Within DFT-PBEsol, SrCa4MgO6 in C2/m is found to have a heat of formation of -2.9 eV per atom.

Within DFT-r2SCAN, In5NiSc in P4/mmm is found to have a heat of formation of -0.3 eV per atom.

Within DFT-PBEsol, BiScPb2O6 in Fm-3m is found to have a heat of formation of -1.6 eV per atom.

Within DFT-HSE06, Ag4TeS5 in I4/m is found to have a heat of formation of 0.1 eV per atom.

ZnScAsO in P4/nmm was studied in DFT-r2SCAN, where its heat of formation equals -1.9 eV per atom.

Within optB86b-vdW, bixbyite lanthanum oxide is found to have a heat of formation of -3.6 eV per atom. In the lab, La2O3 (P-3m1) shows a formation enthalpy of -1793 kJ/mol (298 K, combustion calorimetry).

Within DFT-r2SCAN, NpCr2K2S6 in C2/m is found to have a heat of formation of -1.5 eV per atom.

BiY3O7 in Cmcm was studied in LAK (remark: doubtful: it includes the strain energy of another functional's geometry), where its heat of formation equals -3.0 eV per atom.

Within DFT-r2SCAN, Li7O3 in R-3m is found to have a heat of formation of -1.7 eV per atom.

Within DFT-r2SCAN, TaSb3O7 in P21 is found to have a heat of formation of -1.9 eV per atom.

Within DFT-r2SCAN, Bi2O3 in P-3m1 is found to have a heat of formation of -1.2 eV per atom. Measurements on Bi2O3 (P21/c) find a formation enthalpy of -570.7 kJ/mol (298 K, Kubaschewski thermochemical tables).

SnAu4 in I4/m was studied in r2SCAN+rVV10 (remark: doubtful: it includes the strain energy of another functional's geometry), where its heat of formation equals 0.0 eV per atom.

Within DFT-r2SCAN, Zn3LaGe2 in C2/m is found to have a heat of formation of -0.4 eV per atom.

AlCl3 in C2/m was studied in DFT (LDA), where its heat of formation equals -1.8 eV per atom. When it is measured, the formation enthalpy is -694 kJ/mol (298 K).

Within DFT-r2SCAN, Mg5Zn in P4/mmm is found to have a heat of formation of 0.0 eV per atom.

Within DFT-r2SCAN, Sc5N4 in R-3m is found to have a heat of formation of -1.9 eV per atom.

Within WC, PtTiSr2O6 in I4/m is found to have a heat of formation of -2.6 eV per atom.

Within r2SCAN+U, a substitutionally disordered alloy of BiFe0.5Al0.5O3 in R3c is found to have a heat of formation of -1.9 eV per atom.

Within DFT-r2SCAN, Ti3Ni4Ga2 in P-3m1 is found to have a heat of formation of -0.5 eV per atom.

Cd3MgS4 in P-4m2 was studied in WC (remark: doubtful: it includes the strain energy of another functional's geometry), where its heat of formation equals -0.8 eV per atom.

Within PET-OMat (a learned potential that was trained on PBE), at its own relaxed structure and not DFT's, Os2Sc in P63/mmc is found to have a heat of formation of -0.4 eV per atom.

Within DFT-r2SCAN, WTi2O6 in P-31m is found to have a heat of formation of -2.8 eV per atom.

Within r2SCAN+rVV10, C21H15BrO in P-1 is found to have a heat of formation of 0.0 eV per atom.

Within PET-OMat-S (machine-learned potential), B5N3PAs in Imm2 is found to have a heat of formation of -0.3 eV per atom.